Simulation summary

| compound | symmetry | case | theory | remark | result | lab value |
|---|---|---|---|---|---|---|
| ordered Mg0.5Hg0.5Te | #15 | - | r²SCAN + spin-orbit coupling | - | r2SCAN gap with the coupling 1.46 eV | - |
| ZrSi2 | Pnma | neutral Zr vacancy, Zr-rich | r2SCAN meta-GGA | - | unrelaxed formation energy 5.14 eV; change of net moment 0.0 μB | - |
| CsAgS3 | #15 | biaxially strained by -1% in the (001) plane | GW (G₀W₀@PBEsol) | - | theoretical band gap 2.7 eV | - |
| RbPbAsCl6 | #149 | - | r²SCAN+rVV10 | - | electrons per atom (filled shells, Rb 4p) 6.0; band centre from the valence band top (filled shells, Rb 4p) -9.05 eV; electrons per atom (filled shells, Pb 6s) 2.0; band centre from the valence band top (filled shells, Pb 6s) -5.80 eV; electrons per atom (filled shells, Pb 6p) 1.2; electrons per atom (filled shells, As 4s) 2.0 | - |
| monoclinic InNbO4(110)/rhombohedral NaNO3(10-14) interface | - | - | r²SCAN+rVV10 | - | work of separation 0.806 J/m²; shortest distance across 2.23 Å; interface dipole 1.38 eV | - |
| LuZr3N4 | #221 | - | DFT-LDA | - | density 8.91 g/cm³; energy above competing phases 6 meV/atom; states at Fermi level 0.27 per eV per atom | - |
| zinc oxide (ZnO) | - | silver on the zinc site | r²SCAN with HSE06 band edges | further charges may be stable | zero phonon line (electron capture at charge 0) 1.09 eV; relaxation energy (electron capture at charge 0) 0.65 eV; mean phonon energy (electron capture at charge 0) 57 meV; lower bound on the Huang Rhys factor (electron capture at charge 0) 11.5; classical barrier to nonradiative capture (electron capture at charge 0) 0.07 eV | - |
| La2Zn4Al3Sn | #115 | - | r2SCAN meta-GGA | - | interband ε2 (3 eV) 17; interband ε2 (5 eV) 7.5 | - |
| BaLa2BeO5 | #14 | - | r2SCAN meta-GGA | - | electron Frohlich coupling 4.51; electron polaron binding 295 meV; hole Frohlich coupling 4.01; hole polaron binding 261 meV; mean longitudinal polar phonon 61 meV | - |
| Co23B6 | #225 | - | r2SCAN meta-GGA | - | volume 10 Å³ per atom | volume 9.87 Å³/atom (diffraction) |
| CdNi(SO4)2 | #164 | - | r²SCAN+U | - | hole mass (in the ab plane) 2.6 m_e; hole mass (along c) 3.4 m_e | - |
| dinickel boride (Ni2B) | #140 | [001]–[100] shear strain: +6.75% | SCAN | - | density of states within about 0.2 eV of the Fermi level 0.572 states/eV per atom | - |
| FeSbF4 | #12 | - | r²SCAN+U | - | energy above hull 281 meV/atom; density 4.14 g/cm³; formation energy with spin-orbit coupling -2.093 eV/atom | - |
| HfFeCu2 | P21 | - | r2SCAN meta-GGA | - | volume 14 Å³ per atom | - |
| Mn2Pt9Sn | #123 | neutral tin-on-manganese antisite defect, 24-atom supercell | r2SCAN meta-GGA | - | density of states within about 0.4 eV of the Fermi level 0.631 states/eV per atom; spin polarisation near the Fermi level 15.91 %; net spin moment of the cell 14.96 μB; largest spin moment on one atom 4.256 μB | - |
| Y12Cu5Al | #71 | - | r2SCAN meta-GGA | - | interband ε2 (3 eV) 8.3; interband ε2 (5 eV) 5.1 | - |
| amorphous Hf0.8Al0.2O1.38N0.35 on 4H-SiC | - | - | dielectric-dependent PBE0 | a learned potential made the glass | theoretical insulator gap 4.871 eV | - |
| Nb4W | I4/m | +1.5% biaxial strain in the (001) plane, other dimensions held | r2SCAN meta-GGA | - | lowest optical phonon at the zone centre (negative if imaginary) 137.1 cm⁻¹ | - |
| Cs2Fe2TeI7 | P1 | close pair | r2SCAN meta-GGA | not the ground state | theoretical widest gap near the Fermi level 0.579 eV; theoretical gap between filled and empty levels 0.579 eV | - |
| Bi2Si3O9 | P63/m | Sn on Bi's site | r²SCAN with HSE06 band edges | - | transition level above valence band (+1/0) 1.91 eV; transition level below conduction band (+1/0) 3.17 eV; transition level above valence band (0/-1) 2.35 eV; transition level below conduction band (0/-1) 2.73 eV | - |
| TlTi2TaS6 | #162 | (0001) surface | r2SCAN meta-GGA | - | surface energy 0.1 J/m² | - |
| Ba3Sb2S7 | #15 | missing antimony atom, Wyck. 8f, x/a = 0.23, y/b = 0.03, z/c = 0.99 | r²SCAN+rVV10 with HSE06 band edges | further charges may be stable | transition level above valence band (+2/+1) 0.11 eV; transition level below conduction band (+2/+1) 2.68 eV; transition level above valence band (+1/-1) 1.38 eV; transition level below conduction band (+1/-1) 1.41 eV | - |
| ordered Mg0.8Zn0.2Te | #166 | - | r²SCAN+D4 | - | volume 25 Å³ per atom | - |
| nickel selenate (NiSeO4) | #63 | (110) surface, top layer O, then Se and 2 O | r²SCAN+U | - | surface energy 0.9 J/m² | - |
| aluminum diboride (AlB2) | #191 | - | SG4 | without LO-TO splitting | highest zone-center phonon frequency 993 cm⁻¹ | highest zone-centre phonon 980 cm⁻¹ (hexagonal AlB2-type, Raman scattering) |
| KPu2Br6 | P-31m | - | r²SCAN+U | - | nearest neighbours (Pu–Br) 2.96 Å; nearest neighbours (K–Br) 3.32 Å | - |
| Hg5In2Se8 | #119 | - | r²SCAN+rVV10 | - | energy above hull 9 meV/atom; cohesive energy 2.44 eV/atom; density 7.24 g/cm³; formation energy with spin-orbit coupling -0.403 eV/atom | Hg5In2Se8 (cubic): density 7.3918 g/cm³ (from X-ray lattice parameters) |
| MgPt4ZnAl2 | #166 | - | r2SCAN meta-GGA | - | formation energy -0.9 eV per atom | - |
| WAl5 | #182 | neutral missing aluminum atom, 6g position, fractional coordinates 0.66, 0, 0, Al-rich chemical potential | r2SCAN meta-GGA | - | unrelaxed formation energy 2.24 eV; change of net moment 0.0 μB | - |
| huebnerite manganese tungstate | - | for T = 600 K | r²SCAN+U | - | frequency below which heat is carried (50%) 70 cm-1; frequency below which heat is carried (90%) 399 cm-1 | - |
| Ca2TaMoO6 | #14 | - | r2SCAN meta-GGA | - | formation energy -3.0 eV per atom | - |
| C7H5FN3S4 | #113 | - | r²SCAN+rVV10 | - | theoretical least direct gap 1.05 eV | - |